Computed values

crystal	space group	case	method	V/N [Å³ per atom]	experimental value
Cu3TlS6	Cmmm	-	DFT-PBEsol	18.2	-
MgLaCuP2	P3m1, #156	-	PET-OMAD-S (machine-learned potential)	19.9	-
Si4GeC3	P-43m	+1.6% biaxial strain in the (001) plane	PET-MAD-S 1.6 (machine-learned potential)	12.8	-
ScHf2N3	P-3m1, #164	-	DFT-r2SCAN	11.5	-
platinum monoboride	R-3m, #166	-	DFT-r2SCAN	11.6	PtB (P63/mmc): volume 9.91 Å³/atom (diffraction)
Hf4AuC2	Cmcm, #63	-	DFT-r2SCAN	16.1	-
2H-indium(III) arsenide	-	-	LAK	30.0	InAs (F-43m): volume 27.79 Å³/atom (diffraction)
Cs2TiI5Br	I4mm, #107	-	r2SCAN+rVV10	40.2	-
Y2Mn3CoSn4	P-4m2, #115	-	DFT-PBEsol	19.6	-
HfAsTe	Immm, #71	-	DFT-r2SCAN	23.5	-
Ca2AuBi	Fm-3m, #225	(001) biaxial strain, ε = -2.25%	SOGGA	25.2	-
Ir3PtGa4	P4/mmm, #123	-	DFT-PBEsol	14.0	-